Calculated properties

* scandium telluride (Sc₅Te₈) in #12: r²SCAN+rVV10 shear modulus 19.5 GPa, E 50.1 GPa, negative ratio of transverse to axial strain 0.29, calculated density 5.28 g/cm3, bulk modulus (K) 39.0 GPa, A_U 0.32
* AuInSn₂Te₈Zn₂ in #16: r²SCAN+rVV10 shear modulus 17 GPa, E 45 GPa
* intermetallic Zr₂Ir₂Al in #71: r2SCAN shear modulus 53.1 GPa, E 145 GPa, negative ratio of transverse to axial strain 0.37, calculated density 10.9 g/cm3, bulk modulus (K) 184 GPa, A_U 1.2
* intermetallic TiTaCrMn in #216: r2SCAN shear modulus 79.7 GPa, E 208 GPa, negative ratio of transverse to axial strain 0.30, calculated density 9.79 g/cm3, bulk modulus (K) 175 GPa, A_U 0.18
* barium bismuth oxide (BaBiO₃) in #221: r2SCAN shear modulus 65 GPa, E 165 GPa
* η2-CuAl in C2/m: r2SCAN shear modulus 78.8 GPa, E 196 GPa, negative ratio of transverse to axial strain 0.24, calculated density 5.49 g/cm3, bulk modulus (K) 126 GPa, A_U 0.13 [experimental value: Young's modulus 155 GPa, density 5.31 g/cm³ (η)]
* yttrium rhodium gallium germanide (YRh₂GaGe) in #107: r2SCAN shear modulus 67.2 GPa, E 174 GPa, negative ratio of transverse to axial strain 0.29, calculated density 8.29 g/cm3, bulk modulus (K) 139 GPa, A_U 0.19
* intermetallic LaMgAg₄ in #216: r2SCAN shear modulus 28.7 GPa, E 76.5 GPa, negative ratio of transverse to axial strain 0.33, calculated density 7.75 g/cm3, bulk modulus (K) 76.4 GPa, A_U 0.25
* titanium tungsten carbide (Ti₅WC₅) in #12: r2SCAN shear modulus 173 GPa, E 420 GPa, negative ratio of transverse to axial strain 0.22, calculated density 6.63 g/cm3, bulk modulus (K) 249 GPa, A_U 0.09
* lutetium zirconium oxide (Lu₂ZrO₅) in #63: r2SCAN shear modulus 57 GPa, E 154 GPa
* intermetallic RhZnGa₄ in #140: r2SCAN shear modulus 22.7 GPa, E 63.4 GPa, negative ratio of transverse to axial strain 0.39, calculated density 7.63 g/cm3, bulk modulus (K) 98.7 GPa, A_U 3.1
* calcium tantalum molybdenum oxide (Ca₂TaMoO₆) in #11: r²SCAN+U shear modulus 87 GPa, E 223 GPa
* niobium indium antimonide (Nb₆InSb) in #200: r2SCAN shear modulus 46.4 GPa, E 128 GPa, negative ratio of transverse to axial strain 0.37, calculated density 8.87 g/cm3, bulk modulus (K) 169 GPa
* intermetallic HfZrCo₂ in #225: r2SCAN shear modulus 75.8 GPa, E 193 GPa, negative ratio of transverse to axial strain 0.27, calculated density 9.92 g/cm3, bulk modulus (K) 142 GPa, A_U 0.01
* Ag4ZnGa7 in P-3m1: r2SCAN shear modulus 19.0 GPa, E 52.7 GPa, negative ratio of transverse to axial strain 0.39, calculated density 8.04 g/cm3, bulk modulus (K) 78.3 GPa, A_U 4.7
* NiO₂₄P₆W₃ in #1: r²SCAN+U shear modulus 41.5 GPa, E 101 GPa, negative ratio of transverse to axial strain 0.22, calculated density 4.24 g/cm3, bulk modulus (K) 58.4 GPa, A_U 1.1